DFT results

Within LDA, Heusler MgNi₂Sn is found to have an average volume per atom of 13.6 Å^3/atom. Measurements on it find a volume of 14.17 Å³/atom (diffraction).
Within r2SCAN, B1 holmium monoarsenide is found to have an average volume per atom of 24.1 Å^3/atom. Experimentally, HoAs (Fm-3m) has a volume of 24.00 Å³/atom (diffraction).
Within r2SCAN, NaGeIO₆ [P312] is found to have an average volume per atom of 12.5 Å^3/atom.
Hf₂TaB₂C₂ [Immm] was studied in PBE, where its average volume per atom equals 11.2 Å^3/atom.
Ti₂AgCd [P4/mmm] was studied in optB86b-vdW, where its average volume per atom equals 17.4 Å^3/atom.
La₃BiO₆ [P-3m1] was studied in HSE06, where its average volume per atom equals 16.0 Å^3/atom.
KTi₂OTe₂ [P4/mmm] was studied in r2SCAN, where its average volume per atom equals 23.7 Å^3/atom.
Li2BiInTe4 [I-42m] was studied in r2SCAN+rVV10, where its average volume per atom equals 31.3 Å^3/atom.
CsGaSe₂-mC16 [C2/c] was studied in r2SCAN+rVV10, where its average volume per atom equals 33.3 Å^3/atom.
Within r2SCAN, perovskite lanthanum lutetium oxide is found to have an average volume per atom of 14.6 Å^3/atom.
Rb₂TlBiO₃ [P2₁3] was studied in r2SCAN+rVV10, where its average volume per atom equals 23.3 Å^3/atom.
V3FeAs2 [P-4m2] was studied in PBEsol, where its average volume per atom equals 13.1 Å^3/atom.
Within PBE, Pt2Ni2GeSi3 [Pm] is found to have an average volume per atom of 14.1 Å^3/atom.
Within r2SCAN, HfMnAs2 [P3m1] is found to have an average volume per atom of 22.0 Å^3/atom.
Within PBEsol, BaSrZr₂O₆ [Pmm2] (remark: doubtful: the cell's symmetry or starting geometry may have kept it from a lower structure) is found to have an average volume per atom of 14.3 Å^3/atom.
Within LDA, ZrMoCN [P3m1] (+1.5% strain applied along the [0001] axis) is found to have an average volume per atom of 11.2 Å^3/atom.
Within r2SCAN+rVV10, KScTe₂ [R-3m] is found to have an average volume per atom of 31.9 Å^3/atom.
Within r2SCAN, Pb2GeSiO6 [Pmn21] is found to have an average volume per atom of 16.4 Å^3/atom.
Mg₂SnSb₂ [P-3m1] was studied in r2SCAN+rVV10, where its average volume per atom equals 28.1 Å^3/atom.
CsNaCuS₃ [C2/m] was studied in r2SCAN, where its average volume per atom equals 22.9 Å^3/atom.
Within r2SCAN, osmium (Os) [P6₃/mmc] (P = 1.5 GPa) is found to have an average volume per atom of 14.0 Å^3/atom. Experiment gives Os (P63/mmc) at ambient pressure a volume of 13.99 Å³/atom (diffraction).
Ba₃W₂O₉ [R-3m] was studied in r2SCAN, where its average volume per atom equals 14.2 Å^3/atom. Experimentally, Ba3W2O9 (R-3c) has a volume of 14.80 Å³/atom (diffraction).
Within r2SCAN, alpha-Na3PO4 [P-421c] (no spin) is found to have an average volume per atom of 12.2 Å^3/atom.
Within PBEsol, BaCaPt [Pnma] is found to have an average volume per atom of 29.3 Å^3/atom.
Sr₃H₂Br₄ [P2₁/m] (non-spin-polarized) was studied in PBE, where its average volume per atom equals 26.7 Å^3/atom.
Pt₂Tl [P6₃/mmc] was studied in r2SCAN, where its average volume per atom equals 17.7 Å^3/atom.
AgTe [Cmcm] was studied in PBE, where its average volume per atom equals 29.3 Å^3/atom. Experiment gives AgTe (Pnma) a volume of 25.74 Å³/atom (diffraction).
Within r2SCAN+rVV10, MgS [P-6m2] is found to have an average volume per atom of 17.6 Å^3/atom. Experimentally, MgS (Fm-3m) has a volume of 17.61 Å³/atom (diffraction).
Within r2SCAN, cristobalite-type BAsO4 [I-4] is found to have an average volume per atom of 11.5 Å^3/atom. As measured, it has a volume of 11.26 Å³/atom (diffraction).
Within r2SCAN, NaSnAs [P63mc] is found to have an average volume per atom of 27.4 Å^3/atom.
alpha-nickel sulphide was studied in PBEsol, where its average volume per atom equals 12.8 Å^3/atom. Measurements on NiS (P63/mmc) find a volume of 13.71 Å³/atom (300 K, diffraction).
tungsten sulfide tetrachloride (WSCl₄) [I4] was studied in PBE, where its average volume per atom equals 39.2 Å^3/atom. As measured, WSCl4 (P-1) has a volume of 26.27 Å³/atom (diffraction).